{"compound": "Cu6FeO8", "space_group": "Fm-3m", "method": "r²SCAN+U", "volume [Å³ per atom]": 12.4}
{"compound": "C₆H₁₂N₂O₈", "space_group": "P2₁/c", "method": "r²SCAN+rVV10", "volume [Å³ per atom]": 9.0, "lab value": "volume = 9.44 Å³/atom (300 K, diffraction)"}
{"compound": "Hg4CdTe5", "space_group": "P21", "method": "r²SCAN+rVV10", "volume [Å³ per atom]": 38.5}
{"compound": "LiBeAs", "space_group": "P6₃mc", "method": "DFT (PBEsol)", "volume [Å³ per atom]": 13.2, "lab value": "LiBeAs (P4/nmm): volume = 14.57 Å³/atom (diffraction)"}
{"compound": "Ni₉InAl₂", "space_group": "P4/mmm", "method": "r2SCAN meta-GGA", "volume [Å³ per atom]": 11.5}
{"compound": "SrAgO₂", "space_group": "C2/m", "method": "r2SCAN meta-GGA", "volume [Å³ per atom]": 15.4}
{"compound": "C₁₂H₁₂ErNaO₁₂", "space_group": "C222₁", "method": "r²SCAN+rVV10", "volume [Å³ per atom]": 9.9}
{"compound": "MgAu₂", "space_group": "Cmcm", "method": "r2SCAN meta-GGA", "volume [Å³ per atom]": 17.4}
{"compound": "AgInSeTe", "space_group": "I212121", "method": "DFT (PBEsol)", "volume [Å³ per atom]": 30.1}
{"compound": "HfReSe₂Te₂", "space_group": "P-6m2", "method": "rVV10", "volume [Å³ per atom]": 26.0}
{"compound": "1T-nickel ditelluride", "method": "BEEF-vdW", "volume [Å³ per atom]": 24.2, "lab value": "volume = 22.94 Å³/atom (diffraction)"}
{"compound": "NbMo₅", "space_group": "Cmmm", "method": "DFT (PBEsol)", "volume [Å³ per atom]": 15.6}
{"compound": "HfTiAgCu", "space_group": "P4mm", "method": "DFT (PBEsol)", "volume [Å³ per atom]": 16.4}
{"compound": "CaY₃Ir", "space_group": "P2₁/m", "method": "r2SCAN meta-GGA", "volume [Å³ per atom]": 30.5}
{"compound": "MnNi₄", "space_group": "Immm", "method": "DFT (PBEsol)", "volume [Å³ per atom]": 10.6}
{"compound": "Ag₃Tc₄O₁₆", "space_group": "P-4", "method": "r2SCAN meta-GGA", "volume [Å³ per atom]": 13.9}
{"compound": "Pt₃Fe₂Co", "space_group": "Pmm2", "method": "r2SCAN meta-GGA", "volume [Å³ per atom]": 13.9}
{"compound": "Tl2Re3S6", "space_group": "C2/c", "method": "r2SCAN meta-GGA", "volume [Å³ per atom]": 22.1}
{"compound": "zinc-blende SiGe", "method": "vdW-DF-cx", "volume [Å³ per atom]": 21.9}
{"compound": "KCu₄MgV₃O₁₃", "space_group": "P2₁/m", "method": "r²SCAN+U", "volume [Å³ per atom]": 12.0, "lab value": "volume = 12.12 Å³/atom (diffraction)"}
{"compound": "In₃Te₂Se₂", "space_group": "R-3m", "system": "substitutionally disordered alloy", "method": "r²SCAN+rVV10", "volume [Å³ per atom]": 28.3}
{"compound": "Tb₂Al₃Ge₄", "space_group": "Cmce", "method": "r2SCAN meta-GGA", "volume [Å³ per atom]": 19.2}
{"compound": "Mo2IrGe2", "space_group": "P4/mbm", "method": "r2SCAN meta-GGA", "volume [Å³ per atom]": 15.2}
{"compound": "Hg₂SnSiP₄", "space_group": "I-4", "method": "r2SCAN meta-GGA", "volume [Å³ per atom]": 23.2}
{"compound": "Ag₂CuInS₄", "space_group": "I-42m", "system": "biaxial ε_∥ = +0.8%, (001) plane", "method": "PET-OMat-S (machine-learned potential)", "volume [Å³ per atom]": 22.6}
{"compound": "ScHfIn₂", "space_group": "Cmmm", "method": "r2SCAN meta-GGA", "volume [Å³ per atom]": 21.7}
{"compound": "Sc₃CoIn₂", "space_group": "P4/mmm", "method": "r2SCAN meta-GGA", "volume [Å³ per atom]": 20.2}
{"compound": "Au₈Al", "space_group": "I4/mmm", "method": "r2SCAN meta-GGA", "volume [Å³ per atom]": 17.2}
{"compound": "TiMnGa₂", "space_group": "P4/mmm", "method": "r2SCAN meta-GGA", "volume [Å³ per atom]": 14.9}
{"compound": "CuBSe₂", "space_group": "C2/m", "method": "r2SCAN meta-GGA", "volume [Å³ per atom]": 18.6}
{"compound": "Ru3CoAl4", "space_group": "I4/mmm", "method": "MACE-MPA-0 (machine-learned potential)", "volume [Å³ per atom]": 13.2}
{"compound": "In2GaAl2Sb5", "space_group": "R3m", "system": "at 2 GPa", "method": "r2SCAN meta-GGA", "volume [Å³ per atom]": 30.4}